DFT results

PBEsol predicts that trigonal WMoCSi (P3m1, trigonal) has a direction-averaged ρλ of 15.43 10⁻¹⁶ Ω m², an in-plane ρλ product of 19.02 10⁻¹⁶ Ω m², a ρλ figure of merit for c-axis transport of 11.20 10⁻¹⁶ Ω m², a Poisson's ratio (Hill) of 0.247, a longitudinal sound speed in the polycrystalline material of 6.961 km/s and a speed of sound (shear waves, polycrystal) of 4.037 km/s.
PBEsol gives InAlNSb (R3m) an intrinsic resistivity at 300 K of 42.1 μΩ-cm.
In the lab, CsI (Pm-3m) shows a volume of 47.62 Å³/atom (diffraction). LDA gives CsCl-type CsI (Pm-3m, cubic) a cell volume per atom of 42.8 Å³/atom.
r2SCAN+rVV10, under hydrostatic pressure gives TlScSe2 (P-3m1) a bulk modulus K under hydrostatic loading of 50 GPa.
r2SCAN gives wolframite-type ScNbO4 (P2/c) a ρ of 4.80 g cm⁻³, an E_compound − E_competing phases of -54 meV atom⁻¹ and a cohesive energy per atom of 7.00 eV per atom.
As measured, CdS (P63mc) has a band gap of 2.42 eV (bulk). HSE06@PBE predicts that wurtzite CdS has a calculated E_gap of 2.13 eV.
r2SCAN+rVV10 predicts that rhombohedral SrGa3Te4 (R-3m, rhombohedral) has a ρ of 5.03 g cm⁻³, an E_compound − E_competing phases of 45 meV atom⁻¹ and a cohesive energy per atom of 3.41 eV per atom.
r2SCAN+rVV10 gives Ba4HgZnAs4 (I222) a ρ of 5.88 g cm⁻³, an E_compound − E_competing phases of 33 meV atom⁻¹ and a cohesive energy per atom of 3.46 eV per atom.
In the lab, TiC (Fm-3m) shows a linear thermal expansion coefficient of 7.74 10⁻⁶/K (face-centred cubic). r2SCAN, quasi-harmonic to first order gives rock-salt TiC (Fm-3m) an αV/3 at 300 K (r2SCAN) of 5.9 10⁻⁶/K, a mean αL (r²SCAN, 300–1000 K) of 7.5 10⁻⁶/K, a r2SCAN-calculated mean Grüneisen constant at 300 K of 1.62 and an isochoric temperature derivative of pressure at 300 K from r2SCAN of 4.53 MPa/K.
Boltzmann equation in r2SCAN+rVV10 predicts that orthorhombic Cs2BaCdSb2 (Pmc21, orthorhombic) (temperature: 300) has a lattice thermal conductivity (κxx + κyy + κzz)/3 at 300 K (r2SCAN, BTE) of 0.54 W/(m K).
r2SCAN predicts that Zr3Pb (Pm-3n) has a magnetization M of 0.26 μB per atom.
HSE06 gives Na2O (P4/nmm) a calculated E_gap of 3.25 eV.